DFT results

When tetragonal ZnP2 is calculated with r²SCANh, of the electrons alone, at long wavelengths, the birefringence magnitude is 0.115 and the real part of the refractive index is 2.900. Experiment gives it a refractive index of 3.115 (single crystal, at 632.8 nm, along c, 293 K). We ran HSEsol, of the electrons alone, at long wavelengths on monoclinic Cd2MgTe3 [#9] and found that its birefringence magnitude is 0.005 and its real part of the refractive index is 2.512. When tetragonal ordered Mg0.875Cd0.0625Zn0.0625O [#123] is calculated with r²SCANh, of the electrons alone, at long wavelengths, the birefringence magnitude is 0.013 and the real part of the refractive index is 1.770.